Rh's first ionization potential is 7.46 eV. In the gas phase, Pd has a first ionization potential of 8.34 eV as a free atom. Ag has a first ionization potential of 7.58 eV. The first ionization potential of Cd is 8.99 eV. The measured first ionization potential of In is 5.79 eV. Tables give the first ionization potential of Sn as 7.34 eV. In the gas phase, Sb has a first ionization potential of 8.61 eV as a free atom. The measured first ionization potential of Te is 9.01 eV. What is the first ionization potential of I? It is 10.45 eV. The measured first ionization potential of Xe is 12.13 eV.